First-principles data

trigonal YGaN<sub>2</sub> (yttrium gallium nitride) in No. 156
functional: PBE
remark: doubtful
hole mass (harmonic mean over directions): 1.631 m_e

cubic TiSi (titanium silicide) in No. 225
functional: LDA
volume: 15.6 Å³/atom

tetragonal Sr<sub>2</sub>V<sub>2</sub>O<sub>5</sub> (strontium vanadium oxide) in No. 123
functional: r²SCAN
density: 5.23 g/cm³
energy above competing phases: 51 meV/atom
cohesive energy: 5.84 eV/atom
states at Fermi level: 0.43 per eV per atom

monoclinic RbZrCl<sub>5</sub> (rubidium zirconium chloride) in No. 12
functional: HSE06
calculated least direct gap: 4.16 eV

rhombohedral LuCr<sub>3</sub>Se<sub>6</sub> (lutetium chromium selenide) in No. 148
functional: r2SCAN+rVV10
net magnetic moment: 0.90 μB/atom

orthorhombic GaRhO<sub>3</sub> (gallium rhodium oxide) in No. 33
functional: r²SCAN
Fröhlich coupling α of the electrons: 1.49
binding of the electrons' large polaron: 86.5 meV
Fröhlich coupling α of the holes: 1.26
binding of the holes' large polaron: 71.8 meV
mean energy of the longitudinal polar phonons: 56 meV
electronic permittivity behind the polarons: 7.93

CsCoO2 in C2/c
functional: r2SCAN+U
largest atomic moment: 2.71 μB
magnetisation: 0.00 T
lead of parallel spins over the best other order: -300 meV per magnetic atom
measured: CsCoO2 (Cmce): ordered moment = 2.628 μB (for Co, 300 K, neutron powder diffraction)

orthorhombic Rb<sub>7</sub>Mn<sub>2</sub>F<sub>11</sub> (rubidium manganese fluoride) in No. 65
functional: r2SCAN+U
largest atomic moment: 4.18 μB
magnetisation: 0.00 T
lead of parallel spins over the best other order: -21 meV per magnetic atom

β-HfNBr in R-3m
functional: r2SCAN+rVV10
remark: without LO-TO splitting
highest zone-center phonon frequency: 615 cm-1

rock-salt LiCl in No. 225, +3% isotropic strain within the (110) plane
functional: PBEsol
lowest optical phonon at the zone centre (negative if imaginary): 141.1 cm⁻¹

hexagonal NbB<sub>2</sub>, +2% isotropic strain within the (11-20) plane
functional: CHGNet 0.3.0 (machine-learned potential)
lowest optical phonon at the zone centre (negative if imaginary): -109.6 cm⁻¹

rhombohedral PbB<sub>2</sub>TeO<sub>6</sub> in No. 148
functional: HSE06
calculated band gap: 3.39 eV

orthorhombic SrThBr<sub>6</sub> (strontium thorium bromide) in No. 51
functional: r2SCAN+rVV10
calculated least direct gap: 2.92 eV

tetragonal LiAlTe<sub>2</sub> (lithium aluminum telluride) in No. 122
functional: PBEsol
density: 4.064 g/cm³
mean distance to the nearest neighbour: 2.653 Å
lattice constant a: 6.341 Å
lattice constant c: 11.75 Å
mean distance from the Al site to its 4 nearest neighbours: 2.624 Å
measured: a = 6.351, c = 11.691 Å

trigonal Ca<sub>10</sub>Mn<sub>2</sub>N<sub>7</sub> (calcium manganese nitride) in No. 164
functional: r²SCAN
density: 2.66 g/cm³
energy above competing phases: 73 meV/atom
cohesive energy: 4.07 eV/atom
states at Fermi level: 0.22 per eV per atom

tetragonal TiWN (titanium tungsten nitride) in No. 109
functional: r²SCAN
remark: without LO-TO splitting
highest zone-center phonon frequency: 633 cm-1